Ag1 As1 Ni1 O5 (P-1, No. 2) / r2SCAN+U and HSE06 / electronic permittivity 6.71 / ionic permittivity 7.81 / refractive index 2.59 / birefringence 1.178 / reflectance below the gap 0.196 / electronic polarisability 15.0 Å³ per formula unit
beta-SiB3 / hybrid DFT (HSE06) / electronic permittivity 9.62 / refractive index 3.10 / birefringence 0.483 / reflectance below the gap 0.262 / electronic polarisability 7.21 Å³ per formula unit
Ge2 La1 O7 Sc1 (C2, No. 5) / DFT (r2SCAN) / electronic permittivity 3.57 / ionic permittivity 8.86 / refractive index 1.89 / birefringence 0.072 / reflectance below the gap 0.095 / electronic polarisability 16.6 Å³ per formula unit
B3 La1 Mg1 O7 (Cmme, No. 67) / hybrid DFT (HSE06) / electronic permittivity 3.26 / refractive index 1.81 / birefringence 0.037 / reflectance below the gap 0.083 / electronic polarisability 11.3 Å³ per formula unit
K2AgAs (Cmcm) / hybrid DFT (HSE06) / electronic permittivity 6.02 / refractive index 2.45 / birefringence 0.501 / reflectance below the gap 0.177 / electronic polarisability 17.3 Å³ per formula unit
Cu1 O1 Te1 Y1 (P4/nmm, No. 129) / DFT (r2SCAN) / electronic permittivity 7.96 / ionic permittivity 10.4 / refractive index 2.82 / birefringence 0.197 / reflectance below the gap 0.227 / electronic polarisability 12.4 Å³ per formula unit
Fe(TeO3)F (P21/c) / hybrid DFT (HSE06) / electronic permittivity 4.17 / refractive index 2.04 / birefringence 0.181 / reflectance below the gap 0.117 / electronic polarisability 9.90 Å³ per formula unit
Cu1 S7 Si1 Sm3 (P6_3, No. 173) / hybrid DFT (HSE06) / electronic permittivity 6.46 / refractive index 2.54 / birefringence 0.056 / reflectance below the gap 0.189 / electronic polarisability 38.8 Å³ per formula unit
In1 Li1 O6 Si2 (C2/c, No. 15) / hybrid DFT (HSE06) / electronic permittivity 2.84 / refractive index 1.68 / birefringence 0.021 / reflectance below the gap 0.065 / electronic polarisability 10.2 Å³ per formula unit
O15 Pb5 Ti2 Zr3 (R3m, No. 160) / hybrid DFT (HSE06) / electronic permittivity 5.52 / refractive index 2.35 / birefringence 0.084 / reflectance below the gap 0.162 / electronic polarisability 49.6 Å³ per formula unit; vs experiment: PbZr0.6Ti0.4O3 (alloy, R3m): refractive index = 2.45 (film, at 800 nm, ellipsometry)
Ge1 K1 Na1 O3 (Pna2_1, No. 33) / DFT (r2SCAN) / electronic permittivity 2.69 / ionic permittivity 5.74 / refractive index 1.64 / birefringence 0.012 / reflectance below the gap 0.059 / electronic polarisability 7.52 Å³ per formula unit
cubic ZrP2O7 (Pa-3, No. 205) / DFT (r2SCAN) (remark: has imaginary modes) / electronic permittivity 2.74 / refractive index 1.66 / birefringence 0.000 / reflectance below the gap 0.061 / electronic polarisability 13.3 Å³ per formula unit / highest polar longitudinal frequency 1277 cm-1